Simulation summary

With GGA-PBE, we obtain for HgPbO2 (R-3m, #166) a calculated band gap of 1.11 eV. Calculations on Ga3Rh4SrGe3 (P-6m2, #187) with r2SCAN meta-GGA yield a calculated band gap of 0.00 eV. With HSEsol, we obtain for Al2BaTe4 (P4/nbm, #125) a calculated band gap of 2.23 eV. With r2SCAN meta-GGA, we obtain for CsCl4 (Pm-3m, #221) a calculated band gap of 0.00 eV. Calculations on CuPt6Ni (Fm-3m, #225) with r2SCAN meta-GGA yield a calculated band gap of 0.00 eV. Calculations on GeC (R-3m, #166) (+2% strain applied along the [1-100] axis) with DFT-LDA yield a calculated band gap of 0.54 eV. Calculations on Ta2CaNa2O7 (I4/mmm, #139) with r2SCAN+rVV10 yield a calculated band gap of 2.58 eV. With r2SCAN meta-GGA, we obtain for AlNi4Sc (F-43m, #216) a calculated band gap of 0.00 eV. Calculations on LiIrS2O8 (C2/m, #12) with r2SCAN meta-GGA yield a calculated band gap of 2.17 eV. Experimentally, Cu2SiS3 (Cc) has a band gap of 2.56 eV (powder). Calculations on Cu2SiS3 (Imm2, #44) with HSE06 hybrid DFT yield a calculated band gap of 1.15 eV. In the lab, ZnSe (F-43m) shows a band gap of 2.8 eV (cubic). With HSE06@PBE, we obtain for cubic ZnSe a calculated band gap of 2.37 eV. Calculations on CoSI (F-43m, #216) with HSE06 hybrid DFT yield a calculated band gap of 1.45 eV.